First-principles data

1. trigonal HfTe₆Ti₂ (P3̄1m): r2SCAN+rVV10 formation energy -0.87 eV per atom
2. AgBiCl₆Cs₂ double perovskite (Fm3̄m): BEEF-vdW isotropic shear modulus 7.72 GPa, isotropic Young's modulus 20.6 GPa, isotropic Poisson's ratio 0.334, elastic constant C11 30.2 GPa, elastic constant C12 16.0 GPa, elastic constant C13 16.0 GPa [observed: C11 = 42.8 GPa (single crystal, 293 K, Brillouin light scattering), C12 = 21.2 GPa (single crystal, 293 K, Brillouin light scattering)]
3. tetragonal AgIn₃Sb₂Te₂ (P4̄m2): Boltzmann equation in r2SCAN+rVV10 (remark: without scattering by electrons) ratio of the best direction's lattice thermal conductivity to the worst's at 300 K by the Boltzmann equation in r2SCAN 1.61, lattice thermal conductivity in its worst direction at 300 K by the Boltzmann equation in r2SCAN 1.94 W/(m K), mean lattice thermal conductivity at 300 K by the Boltzmann equation in r2SCAN 2.72 W/(m K)
4. Hf9W4Fe (P63/mmc): r2SCAN meta-GGA shear modulus 55.4 GPa, Young's modulus 147 GPa, Poisson ratio 0.33, density 14.5 g/cm³, hydrostatic bulk modulus 145 GPa, universal anisotropy index 0.01
5. KLaS₂(101̄4) with an Ag(100) overlayer: r2SCAN+rVV10 shortest distance across 2.65 Å, interface dipole 1.34 eV
6. monoclinic As₄Mo (C2/c): r2SCAN meta-GGA resistivity times mean free path along worst axis 113 ×10⁻¹⁶ Ω m²
7. trigonal Se₃TaTeW (P3m1): r2SCAN+D3(BJ) lowest optical phonon at the zone centre (negative if imaginary) 19.98 cm⁻¹
8. orthorhombic AgCl₄Cs₂Cu (Fddd): r2SCAN+rVV10 electron mass (along a) 0.43 m_e, electron mass (along b) 0.43 m_e, electron mass (along c) 0.48 m_e
9. tetragonal PdPtRhSb (P4/nmm): r2SCAN meta-GGA reflectance (450 nm) 51 %, reflectance (550 nm) 55 %, reflectance (633 nm) 58 %, reflectance (650 nm) 59 %
10. monoclinic GaO₆Sr₂W (P2₁/c): r2SCAN+U site moments (W) 0.43 μB
11. orthorhombic Ag₂AuZn₃ (Fmmm): r2SCAN meta-GGA nearest neighbours (Zn–Zn) 2.53 Å, nearest neighbours (Au–Zn) 2.56 Å, nearest neighbours (Ag–Ag) 2.73 Å
12. cubic Mg₂NNa₂O₉P₃ (P2₁3), at T = 600 K: r2SCAN meta-GGA frequency below which heat is carried in 100 nm grains (50%) 54 cm-1, frequency below which heat is carried in 100 nm grains (90%) 188 cm-1
13. tetragonal GaRu₂Y₃ (P4/mmm): r2SCAN meta-GGA resistivity times mean free path along worst axis 18.2 ×10⁻¹⁶ Ω m²
14. orthorhombic Au₄Ca₃Sn₄ (Immm): r2SCAN meta-GGA interband ε2 (3 eV) 13, interband ε2 (5 eV) 5.7
15. rhombohedral MgPbSeTe (R3m): DFT-LDA lowest optical phonon at the zone centre (negative if imaginary) 66.33 cm⁻¹
16. Y2SiO5 (P21/c), Cl on O's site, site 4e at 0.11 0.12 0.94: DD-RSH-CAM (remark: further charges may be stable) transition level above valence band (+1/-1) 7.07 eV, transition level below conduction band (+1/-1) 1.11 eV
17. monoclinic Ga₂SZr₄ (C2/m): r2SCAN meta-GGA nearest neighbours (Ga–Ga) 2.50 Å, nearest neighbours (Zr–S) 2.51 Å
18. orthorhombic In₄LaRh₂Sr (Amm2): r2SCAN meta-GGA mean Bader charge (Sr) 1.31 e, mean Bader charge (La) 1.39 e, mean Bader charge (Rh) -1.18 e, mean Bader charge (In) -0.09 e
19. monoclinic As₂Ni₃O₈: r2SCAN+U computed least direct gap 3.23 eV, computed band gap with spin-orbit coupling 3.22 eV
20. orthorhombic Fe₆Ge₆Mn (Immm): r2SCAN meta-GGA magnetisation 1.13 T, spin polarisation at Fermi level -12 %
21. tetragonal Ga₄TbTi₂ (I4/mmm): revTPSS (remark: 4f moments left out) net magnetic moment 0.00 μB per atom
22. LaAu (Pnma), (001) surface, 11.8 Å film: r2SCAN meta-GGA density of states within about 0.2 eV of the Fermi level 1.044 states/eV per atom
23. hexagonal LaY₃ (P6̄m2): SevenNet-l3i5 (machine-learned potential) (remark: without LO-TO splitting) highest zone-center phonon frequency 103 cm⁻¹
24. tetragonal Ge₂RhZr₂ (P4/mbm): r2SCAN meta-GGA bulk modulus 160 GPa
25. monoclinic Ag₅Ga₂In₂ (C2/m): r2SCAN meta-GGA nearest neighbours (Ag–Ga) 2.70 Å, nearest neighbours (Ag–In) 2.84 Å, nearest neighbours (Ag–Ag) 2.85 Å
26. monoclinic O₂Si (C2/c): HSE06 hybrid DFT computed least direct gap 7.69 eV, computed band gap with spin-orbit coupling 7.48 eV [observed: O2Si (P42/mnm): optical gap = 8.75 eV (single crystal, 290 K, optical absorption threshold); O2Si (phase not stated): band gap = 9.0 eV (indirect)]
27. hexagonal BaGa₄Ni₆ (P6̄m2): r2SCAN meta-GGA interband ε2 (3 eV) 11, interband ε2 (5 eV) 6.8
28. Sr2Cu6Ge2P3 (I4/mmm): r2SCAN meta-GGA colour CIELAB (L*) 68, colour CIELAB (a*) 0.00, colour CIELAB (b*) -1, colour CIELAB (C*) 1
29. Y8SiP3Se4 (R-3m): r2SCAN meta-GGA elastic constant (C11) 154 GPa, elastic constant (C12) 40.6 GPa, elastic constant (C13) 53.9 GPa, elastic constant (C33) 134 GPa, elastic constant (C44) 68.2 GPa, elastic constant (C14) -19.5 GPa
30. glassy SiCN (atomic ratio Si:C:N = 24:46:30, 2.791 g/cc): r2SCAN+rVV10 (remark: a learned potential made the glass; this method failed its lab check; its conductivities tend to be low) Allen-Feldman thermal conductivity at 300 K 1.45 W/(m K), thermal diffusivity at 300 K 0.731 mm²/s
31. tetragonal Ir₂MoV (P4/mmm): r2SCAN meta-GGA nearest neighbours (Mo–Ir) 2.71 Å, nearest neighbours (V–Ir) 2.71 Å
32. orthorhombic Au₂Mg (0 0 1) (Cmcm), Au2Mg-terminated, with Au2Mg beneath: r2SCAN meta-GGA outer atoms move out from slab middle (Mg) 0.07 Å, outer atoms move out from slab middle (Au) -0.02 Å